At the PBEsol level, wurtzite cadmium sulfide shows an atomic volume of 24.6 Å³ per atom. Experiment gives it a volume of 25.12 Å³/atom (diffraction). At the r2SCAN level, Cu4TiS4 [P-43m] shows a volumetric mass density of 4.62 g/cm^3, a formation energy ΔE_cp relative to the most competing phases of 8 meV/atom and an atomisation energy per atom of 4.28 eV per atom. At the PBE level, ordered Al0.5In0.5N [P-4m2] shows an electron effective mass of 0.15 m₀. According to PBEsol, gamma titanium aluminide (biaxially strained by -1.5% in the (001) plane) (remark: doubtful) has an energy relative to the unstrained structure of 3.723 meV/atom. According to r2SCAN+rVV10, Eu2IBrF2 [P4/nmm] has a volumetric mass density of 6.49 g/cm^3, a formation energy ΔE_cp relative to the most competing phases of 0 meV/atom and an atomisation energy per atom of 4.78 eV per atom. According to PBEsol, LiNbO2 [P63/mmc] (remark: doubtful) has an isotropic average of the lattice thermal conductivity tensor at room temperature of 21.60 W/(m·K), a κ_lat ⊥ c at room temperature of 29.85 W/(m·K), a κ_L,c(300 K) of 5.117 W/(m·K) and a directionally averaged lattice thermal conductivity at room temperature without isotope scattering of 21.96 W/(m·K). According to PBEsol, RbSm2CuSe4 [Cmcm] has a volumetric mass density of 6.02 g/cm^3. At the spline MEAM (force field) level, body-centered cubic molybdenum (uniaxially strained by +2% along [111]) shows an atomic volume of 16.0 Å³ per atom. Measurements on unstrained Mo (Im-3m) find a volume of 15.59 Å³/atom (diffraction). At the r2SCAN level, ordered NiGa0.5Al0.5 [Fm-3m] shows an atomic volume of 11.8 Å³ per atom. According to PBE, B2 ScAg [Pm-3m] has an average DOS within approximately ±0.2 eV of the Fermi level of 0.845 states/eV per atom and a ⟨v_F⟩ of 4.381 10⁵ m/s. According to rigid-ion Morse (force field), Mg2SiO4 (magnesium orthosilicate) [Fd-3m] (biaxially strained by -0.8% in the (001) plane) has an atomic volume of 9.6 Å³ per atom. Experiment gives unstrained Mg2SiO4 (Fd-3m) a volume of 9.36 Å³/atom (diffraction). According to r2SCAN, cubic gallium arsenide has a volumetric mass density of 5.28 g/cm^3, a formation energy ΔE_cp relative to the most competing phases of -454 meV/atom and an atomisation energy per atom of 3.31 eV per atom. Experimentally, it has a density of 5.35 g/cm³ (zincblende, 300 K) and a cohesive energy of 3.17 eV per atom (enthalpy of atomisation). At the PBEsol level, Li2PtH4 [P4/mmm] shows a volumetric mass density of 5.57 g/cm^3 and an electronic density of states at the Fermi level N(E_F) of 0.06 per eV per atom. At the r2SCAN level, AcNi2Sn2 [P4/nmm] shows an atomic volume of 21.3 Å³ per atom. At the PET-OMat-S (machine-learned potential) level, HfVMoC2 [R3m] shows a minimum optical phonon frequency ω_min at the Γ point (imaginary modes negative) of 105.9 cm⁻¹. At the r2SCAN level, KCr2O3 [R-3m] shows a ΔE_f of -2.07 eV per atom. At the r2SCAN level, KMn2N2 [I4/mmm] shows a magnetization M of 0.00 Bohr magnetons per atom. At the SevenNet-l3i5 (machine-learned potential) level, InAl2P2As [P3m1] shows a G_VRH of 32.67 GPa, a Hill-averaged Young's modulus of 83.35 GPa, an elastic stiffness c11 of 111.4 GPa, an elastic stiffness c12 of 40.09 GPa, an elastic stiffness c13 of 31.65 GPa and an elastic stiffness c33 of 127.9 GPa. At the PBEsol level, LuCuZnIn [F-43m] shows a ρ(300 K) for 8 nm × 8 nm wire of 20.8 micro-ohm cm. According to rev-vdW-DF2, BiGeI [R-3m] has an atomic volume of 35.8 Å³ per atom. At the PET-OMAD-S (machine-learned potential) level, titanium dioxide-B (uniaxially strained by +2% along [010]) shows an energy relative to the unstrained structure of 3.171 meV/atom and an axial stress under uniaxial loading (tensile positive) of 4.415 GPa. At the r2SCAN+rVV10 level, Na2PtTe2 [Immm] shows a static relative permittivity of 10.8. At the WC level, HfCo6Ge3Si3 [P-6m2] (at 6 GPa) shows a calculated bandgap of 0.00 eV. At the PBEsol level, antifluorite magnesium silicide (biaxially strained by +1% in the (110) plane) shows a minimum optical phonon frequency ω_min at the Γ point (imaginary modes negative) of 248.6 cm⁻¹. According to r2SCAN+U, LiVWCl6 [R3] has a ΔE_f of -1.42 eV per atom. At the G0W0 from r2SCAN level, ordered Na0.5Li0.5BeF3 [C2/c] (gap: G0W0, wavelength: 157, thickness: 500) shows a calculated G0W0 band gap to which the spectrum is shifted of 13.38 eV. At the HSE06 level, 2H-LiNbS2 (-1.5% uniaxial deformation along [0001], cell otherwise fixed) shows a calculated direct gap E_g,dir of 2.177 eV. According to r2SCAN+rVV10, the (100) Y4CuSe3 surface [I4/mmm] has a specific surface energy of 0.83 J/m^2. According to r2SCAN, Li2C [C2/m] has a ΔE_f of 0.06 eV per atom. At the LDA level, TiSiN2O [Cc] (remark: doubtful) shows an electron effective mass of 3.65 m₀. At the r2SCAN, of the electrons alone, at long wavelengths level, BaBiAuO2 [Cmcm] shows a refractive index n of 2.480 and a birefringence of 0.222. At the PET-MAD-S 1.6 (machine-learned potential) level, the (11-20) Nb2BP surface [P6_3/mmc] (8.4 Å slab) shows a specific surface energy of 3.02 J/m^2.